Calculated properties

Q: What does r2SCAN+rVV10 give for the (100) surface plane of CaBiCuSe3 [P21/m] (Cu termination above Se)?
A: The empty surface states below conduction bottom is 0.11 eV and the tensile surface stress averaged over directions is 0.9 N/m.

Task: estimate the r2SCAN result for the (10-10) surface plane of KAs4O6(N3) [P6/mmm] (a half-occupied layer of O termination above 2 As).
Answer: surface energy 0.42 J/m2

Q: What does r2SCAN give for Ba4Ir3O10 [Cmce]?
A: The volume is 14.9 Å³/atom.
In the lab, Ba4Ir3O10 (Cmce) shows a volume of 14.98 Å³/atom (diffraction).

Task: estimate the r2SCAN+rVV10 with HSE06 band edges result for BeO(11-20)/CaCN2(11-20).
Answer: valence offset (film less substrate) -2.65 eV and conduction offset (film less substrate) 2.09 eV

Q: What does r2SCAN give for D023 TiAl3 [I4/mmm]?
A: The colour CIELAB (L*) is 81, the colour CIELAB (a*) is -3, the colour CIELAB (b*) is 6 and the colour CIELAB (C*) is 6.

Q: What does r2SCAN give for Ti3Ni4Ge4 [Immm] (at 3 GPa)?
A: The lattice constant a is 3.756 Å, the lattice constant b is 6.394 Å, the lattice constant c is 12.34 Å, the density is 7.497 g/cm³, the mean distance to the nearest neighbour is 2.408 Å and the shortest distance from Ni to its first shell of neighbours is 2.290 Å.

Task: estimate the r2SCAN with HSE06 band edges result for a vacancy on the Bi sublattice in Ca2BiVO6 [Cmc21].
Answer: transition level above valence band (+2/+1) 0.39 eV, transition level below conduction band (+2/+1) 3.82 eV, transition level above valence band (+1/0) 1.01 eV, transition level below conduction band (+1/0) 3.20 eV, transition level above valence band (-2/-3) 2.30 eV and transition level below conduction band (-2/-3) 1.90 eV

Q: What does r2SCAN give for YScUO6 [P-31c]?
A: The computed least direct gap with spin-orbit coupling is 2.11 eV.

Q: What does r2SCAN with HSE06 band edges give for F incorporated on the O sublattice in Mg2Ge3O8 [C2/m] (site 8j at 0.11 0.23 0.87, in the growth that favours it most)?
A: The formation energy with Fermi level in mid gap is 0.24 eV.

Task: estimate the r2SCAN result for Y6NiRu [Pmc21].
Answer: site moments (Ni) 0.04 μB

Task: estimate the HSE06 + SOC result for holes in Ag3Sn2Ge3P6 [I-43m].
Answer: highest power factor over relaxation time (300 K) 24 ×10¹⁰ W/(m K² s), highest power factor over relaxation time (600 K) 34 ×10¹⁰ W/(m K² s) and highest power factor over relaxation time (900 K) 39 ×10¹⁰ W/(m K² s)

Task: estimate the HSE06 + SOC result for holes in Rb3PdF5 [P4/mbm] (remark: The holes are so heavy that they may hop rather than move in bands, which the calculation assumes).
Answer: Seebeck coefficient at 900 K (doping 1e+18 per cm³) 857 μV/K, Seebeck coefficient at 900 K (doping 1e+19 per cm³) 659 μV/K, Seebeck coefficient at 900 K (doping 1e+20 per cm³) 461 μV/K and Seebeck coefficient at 900 K (doping 1e+21 per cm³) 260 μV/K